Computed values

1. Eu2VO4 [C2/m]: r²SCAN+U mean atomic volume 12.9 Å3/atom [experiment: Eu2VO4 (I4/mmm): volume 13.22 Å³/atom (diffraction)]